Computed values

* monoclinic HfVSi2O7 (space group C2): SCAN net magnetic moment μ 0.27 μB per atom
* trigonal YWMoO6 (space group P312): r²SCAN net magnetic moment μ 0.00 μB per atom
* monoclinic MnGaF5 (space group C2/c): r2SCAN+U net magnetic moment μ 0.00 μB per atom
* Mn2Sn (space group P-62m), spins ferromagnetic: r²SCAN net magnetic moment μ 2.23 μB per atom [measured: Mn2Sn (P63/mmc): saturation moment per atom = 0.9 μB]
* Co5B16 (space group Pmma): r²SCAN net magnetic moment μ 0.00 μB per atom
* monoclinic Rb2UPuSe4 (space group P2/m): r2SCAN+rVV10 net magnetic moment μ 1.00 μB per atom
* monoclinic InGaV2O6 (space group P2/c): r2SCAN+U net magnetic moment μ 0.00 μB per atom
* monoclinic MgMnTi(PO4)3 (space group Cc): r2SCAN+U net magnetic moment μ 0.22 μB per atom
* cubic ScCoCuIn (space group F-43m): r²SCAN net magnetic moment μ 0.00 μB per atom
* Ti7V8BO28 (space group P1): r2SCAN+U (remark: the magnetic order is undecided) net magnetic moment μ 0.16 μB per atom
* Cu3SbSe4 (space group Pmn21): r2SCANh net magnetic moment μ 0.00 μB per atom
* Fe3Si (space group Fm-3m): r2SCAN+D3 net magnetic moment μ 1.61 μB per atom [measured: saturation moment per atom = 1.2 μB (saturation magnetization)]
* Ca4Ni3C4N (space group C2/m): r²SCAN net magnetic moment μ 0.00 μB per atom
* A-site-ordered perovskite strontium copper titanate: r²SCAN net magnetic moment μ 0.00 μB per atom
* 27R-carborundum: r2SCAN+rVV10 net magnetic moment μ 0.00 μB per atom
* tetragonal ScZr2In (space group P4/mmm): r²SCAN net magnetic moment μ 0.00 μB per atom
* monoclinic cobalt fluoroborate (space group C2/c): r2SCAN+U+rVV10 net magnetic moment μ 0.27 μB per atom
* cubic TiMn4Al (space group F-43m): r²SCAN net magnetic moment μ 0.00 μB per atom
* orthorhombic TaFe5Pt6 (space group Cmmm): r²SCAN net magnetic moment μ 1.35 μB per atom
* rhombohedral La2VCo16 (space group R3m): r²SCAN net magnetic moment μ 1.28 μB per atom
* orthorhombic Ni3Co3Ga2 (space group Pmmm), under biaxial strain of +1.2% in the (001) plane: TASK net magnetic moment μ 0.71 μB per atom
* La3FeO6 (space group Cmc21), spins ferromagnetic: LAK net magnetic moment μ 0.50 μB per atom
* monoclinic CsPdPaSe3 (space group P21/m): r2SCAN+rVV10 net magnetic moment μ 0.01 μB per atom
* trigonal Co2ScO6 (space group P-31m), lattice fixed to that of Co2BiO6: r2SCAN-L net magnetic moment μ 0.33 μB per atom